crystal; space group; method; remark; highest-frequency Γ mode without LO–TO splitting [cm⁻¹]; experiment
Sc2(SO3)3; P63/m; r2SCAN; without LO-TO splitting; 1091; -
c-BN; -; non-SCC DFTB (tight binding); without LO-TO splitting; 871; highest zone-centre phonon 1056 cm⁻¹ (zinc blende (cubic), Raman scattering)